Ba3MgRu2O9 (P63/mmc), at 600 K by DFT-r2SCAN → median mean free path of heat-carrying phonons 12 nm, κ-weighted median phonon speed 2.6 km s⁻¹, thermal-conductivity-weighted median phonon lifetime 4.0 ps
Ba3MgIn2 (P4/mmm) by DFT-r2SCAN → Ba–In nearest-neighbor distance 3.66 angstrom, Ba–Mg nearest-neighbor distance 3.83 angstrom
tetragonal PdVAsO (P4/nmm) by DFT-r2SCAN → formation energy from the elements -1.0 eV/atom
trigonal potassium lanthanum ferrocyanide (P-31c), holes by r2SCAN+SOC (remark: The holes are so heavy that they may hop rather than move in bands, which the calculation assumes) → thermoelectric power (TEP) at 600 K with doping of 1e+18 per cubic centimetre 761 uV/K, thermoelectric power (TEP) at 600 K with doping of 1e+19 per cubic centimetre 563 uV/K, thermoelectric power (TEP) at 600 K with doping of 1e+20 per cubic centimetre 364 uV/K, thermoelectric power (TEP) at 600 K with doping of 1e+21 per cubic centimetre 165 uV/K
tetragonal GaIr5Y2B2 (P4/mbm) by DFT-r2SCAN → DOS at the Fermi level (SOC included) 0.22 per eV per atom
AsTeSe glass (atomic ratio As:Te:Se = 32:25:43) by DFT-r2SCAN (remark: a learned potential made the glass) → DC dielectric constant 21.091
monoclinic PdCuP2O7 (C2/c), T = 300 K by DFT-r2SCAN → lattice thermal conductivity κ_L of an individual 100 nm crystallite along the a axis 4.2 W/(m·K), lattice thermal conductivity along the b axis within a single 100 nm grain 2.7 W/(m·K), lattice contribution to the thermal conductivity along c within one grain of size 100 nm 3.5 W/(m·K)
Ti2At3Cl3 (P-62m) by r2SCAN+rVV10 → effective mass of holes in the a–b plane 6.5 m₀, hole effective mass along c 0.61 m₀
HoBi2O4Br (P4/mmm), at 300 K by DFT-r2SCAN → frequency at which the normalised accumulated lattice thermal conductivity reaches 50% 58 cm⁻¹, frequency at which the normalised accumulated lattice thermal conductivity reaches 90% 289 cm⁻¹
tetragonal Hg3BeS4 (I-42m), biaxially strained by -1% in the (001) plane by DFT-r2SCAN (remark: without LO-TO splitting) → highest-frequency Γ mode without LO–TO splitting 498 cm⁻¹
monoclinic C5H3BrO2 (P21/c) by r2SCAN+rVV10 → average volume per atom 12 Å3/atom; vs experiment: volume 12.53 Å³/atom (173 K, diffraction)
orthorhombic Pb8O14B4 (Aea2) by DFT-r2SCAN → density of states effective mass for electrons 0.96 m₀, N_c at 300 K 2.4e+19 cm^-3, splitting between the lowest and second-lowest conduction bands 0.21 eV, hole effective mass m_p* 3.9 m₀, hole density-of-states effective mass 3.7 m₀, effective density of states in the valence band at 300 K 1.8e+20 cm^-3
triclinic C22H24N2O8 (P-1) by r2SCAN+rVV10 → density of states effective mass for electrons 7.3 m₀, N_c at 300 K 5e+20 cm^-3, splitting between the lowest and second-lowest conduction bands 1.89 eV, hole effective mass m_p* 6.4 m₀, hole density-of-states effective mass 5.9 m₀, effective density of states in the valence band at 300 K 3.6e+20 cm^-3
Se(10-10)/WSe2(0001) junction by r2SCAN+rVV10 → work of separation 0.262 J m-2, shortest film–substrate distance 3.34 angstrom, interfacial dipole energy -0.00372 eV
trigonal Re2MnK3O9 (P-3m1) by r2SCAN+U → magnitude of e²qQ/h at the Re site 19.4 MHz, highest Re NQR frequency 5.82 MHz
tetragonal Au3PdSr2Ge4 (P-4m2) by DFT-r2SCAN → (ρλ)_max (worst transport axis) 29.0 ×10⁻¹⁶ Ω m²